First-principles data

1. bismuth iridate (Bi2Ir2O7) (No. 227): DFT-r2SCAN elastic constant C11 315 GPa, elastic constant C12 150 GPa, elastic constant C44 93.3 GPa
2. Ba2CaAl2As4 (C2/m), Ba vacancy, in the growth that favours it most: r2SCAN+rVV10 with HSE06 band edges E_f(q = 0, EF = E_VBM) 1.83 eV, E_f(q = -1, EF = E_VBM) 1.86 eV, E_f(q = -2, EF = E_VBM) 2.00 eV
3. LaBiRuAlO6 (No. 146), under an applied pressure of 3 GPa: SevenNet-0 (machine-learned potential) wavenumber of the lowest-lying optical phonon at the Brillouin zone centre (negative if imaginary) 96.40 1/cm
4. VSe2 (P63mc): r2SCAN+D3(BJ) E_form -0.85 eV/atom
5. HfTi8PbSi2C6 (No. 160): DFT-r2SCAN bulk modulus 177 GPa
6. ScAlCO (No. 166), (01-12) surface: the study of adsorption in HSE06+D4 (starting from r2SCAN's structures) (remark: at this coverage) ΔE_ads of H (HSE06-D4) -0.31 eV
7. CuMg14VO16 (No. 47): r2SCAN+U electric field gradient Vzz at Cu 8.35 ×10²¹ V/m², ηQ(Cu) 0.56, size of the Cu NMR quadrupolar coupling CQ 44.4 MHz, highest-frequency Cu NQR line 23.3 MHz, electric field gradient Vzz at V 5.62 ×10²¹ V/m², ηQ(V) 0.46
8. Zr9C8Sb2 (No. 166): DFT-r2SCAN atomic volume 15.5 Å³ per atom
9. VCu (No. 123): DFT (LDA) E_form 0.11 eV/atom
10. Mg3GaSn2 (No. 65): DFT-r2SCAN ε2 at 3 eV excluding the intraband (Drude) term 12, ε2 at 5 eV excluding the intraband (Drude) term 2.3
11. Mn2Ga4O9 (No. 15): r2SCAN+U b-axis hole effective mass 4.3 m_0, effective hole mass along a direction 18° from the a axis 8.3 m_0, hole effective mass mh* at 18° from the (001) normal 28 m_0
12. Cs2AgYbCl6 (No. 225): r2SCAN+rVV10 energy above the convex hull 0.0 meV/atom, E_coh 3.62 eV/atom, density ρ 4.31 g cm⁻³, formation energy per atom including spin-orbit coupling -2.144 eV/atom
13. β-indium monoselenide (No. 194), valence-band holes: HSE06 + spin-orbit coupling Seebeck coefficient S at T = 900 K and doping concentration 1e+18 cm⁻³ 563 μV/K, Seebeck coefficient S at T = 900 K and doping concentration 1e+19 cm⁻³ 366 μV/K, Seebeck coefficient S at T = 900 K and doping concentration 1e+20 cm⁻³ 176 μV/K
14. Na2MnTe2 (No. 72): r2SCAN+rVV10 mean on-site interatomic force constant (IFC) for Na 24 N/m, mean on-site interatomic force constant (IFC) for Mn 99 N/m, mean on-site interatomic force constant (IFC) for Te 77 N/m
15. AgSiF5 (No. 15), (010) surface, outermost layer 2 F, subsurface Ag: DFT-r2SCAN calculated surface band gap 3.70 eV
16. AgRhGeS4 (No. 74): r2SCAN + spin-orbit coupling (remark: The undoped crystal's own electrons and holes change the coefficient by 10 μV/K or more up to 10¹⁹ per cm³ at 900 K, and the second set's often at heavier doping and lower temperature too. Those values hang on the gap, and on giving electrons and holes the same relaxation time. r2SCAN usually makes a gap too narrow. HSE06 gives these bands a gap of 1.52 eV) undoped electrical conductivity over relaxation time at 600 K 0.00053 ×10¹⁸ per Ω m s, undoped electrical conductivity over relaxation time at 900 K 0.030 ×10¹⁸ per Ω m s
17. TiVB2 (No. 11), 4/4 SL: PET-MAD-S 1.6 (machine-learned potential) E_form -0.90 eV/atom
18. TaNbC (No. 156), (01-11) surface, outermost layer Nb, subsurface C and, on the other side, outermost layer Ta, subsurface C: DFT-r2SCAN average surface formation energy 2.58 J m⁻², azimuthally averaged mean surface stress (tensile > 0) 2.9 N/m
19. CaMg2FeH8 (No. 164): DFT-r2SCAN me* (DOS) 1.8 m_0, Nc at 300 K 6.1e+19 cm⁻³, energy separation between the two lowest conduction bands 1.14 eV, hole mass 9.0 m_0, effective hole mass for density of states calculations 18 m_0, valence band effective density of states Nv at 300 K 2e+21 cm⁻³
20. YFeIn (No. 12): DFT-r2SCAN net magnetization 0.00 μB/atom
21. Nb3Tl (No. 223): DFT-r2SCAN density ρ 10.63 g cm⁻³, average nearest-neighbor distance 2.740 Å, lattice parameter a 5.324 Å, average bond length from Tl to its 12 closest atoms 2.976 Å [observed: a = 5.297 Å (diffraction)]
22. AlSb (F-43m): r2SCAN+rVV10 net magnetization 0.00 μB/atom
23. ScRhIrZn (No. 216): DFT-r2SCAN Sc-3d N(EF) per eV per Sc atom 0.37, Rh-4d N(EF) per eV per Rh atom 0.42, Ir-5d N(EF) per eV per Ir atom 0.41, Zn-3d N(EF) per eV per Zn atom 0.012
24. KNiFe(PO4)2 (No. 14): r2SCAN+U energy above the convex hull 0.0 meV/atom, density ρ 3.45 g cm⁻³